Calculated properties

Calculations on AlPGeS (space group P3m1) with DFT (LDA) yield a static dielectric constant of 9.9.
Calculations on Tl2GeSe3 (space group P-1) with r2SCAN and r2SCAN+rVV10 yield a static dielectric constant of 22.7.
With r2SCAN+U and HSE06, we obtain for Na2MnCl4 (space group Pbam) a static dielectric constant of 7.5.
Calculations on Mg4NbBiN6 (space group Cm) with DFT-PBEsol yield a static dielectric constant of 11.5.
Calculations on Ca2BiInO6 (space group P21/c) with DFT-r2SCAN yield a static dielectric constant of 22.7.
Calculations on cesium silver bismuth bromide (Cs2AgBiBr6) (space group Fm-3m) with DFT-PBEsol yield a static dielectric constant of 15.0.
Calculations on tetragonal BiOI (space group P4/nmm) with r2SCAN and r2SCAN+rVV10 yield a static dielectric constant of 54.8.
With r2SCAN and r2SCAN+rVV10, we obtain for SrZnSb (space group C2/m) a static dielectric constant of 19.2.
Calculations on Ag2B2SeTe3 (space group C2) (+1.5% biaxial strain in the (001) plane) with DFT-PBEsol (remark: doubtful) yield a static dielectric constant of 12.7.
Calculations on monoclinic Rb2KYF6 with DFT-r2SCAN yield a static dielectric constant of 7.6.
With r2SCAN and r2SCAN+rVV10, we obtain for BaZnSnS4 (space group Fdd2) a static dielectric constant of 8.5.
With DFT-r2SCAN, we obtain for Th(SO4)(OH)2 (space group Pnma) a static dielectric constant of 9.0.
With r2SCAN+U+rVV10 and HSE06, we obtain for saltonseaite (K3NaMnCl6) (space group R-3c) a static dielectric constant of 5.7.
With r2SCAN+U and HSE06, we obtain for SrCoAs2O7 (space group P21/c) a static dielectric constant of 7.9.
Calculations on Li3MgZrNb3W4O24 (space group R3) with DFT-r2SCAN yield a static dielectric constant of 33.9.
Calculations on ordered Mg0.25Zn0.75S (space group P-4m2) with DFT-r2SCAN yield a static dielectric constant of 8.0.
With DFT-PBEsol, we obtain for Li2BrClF8 (space group P-4) a static dielectric constant of 5.0.
With r2SCAN and r2SCAN+rVV10, we obtain for K2PdAs2 (space group Cmcm) a static dielectric constant of 11.5.
With r2SCAN+D3(BJ)-ATM, we obtain for Y2Ge2O7 (space group P21/m) a static dielectric constant of 10.0.
In the lab, BaMoO4 (I41/a) shows a static permittivity of 8.6 (polycrystal, microwave dielectric measurement). With DFT-r2SCAN, we obtain for tetragonal barium molybdate a static dielectric constant of 9.4.
Calculations on LaYCu2O2Te2 (space group P4mm) with DFT-r2SCAN yield a static dielectric constant of 19.4.
With r2SCANh, we obtain for Cu2CdO4 (space group I41/a) a static dielectric constant of 11.9.
With DFT-r2SCAN, we obtain for Sn2O3 (space group P21/c) (-0.75% biaxial strain in the (001) plane) a static dielectric constant of 17.3.
With DFT-PBEsol, we obtain for Al2GeTe (space group I-42d) (remark: doubtful) a static dielectric constant of 14.2.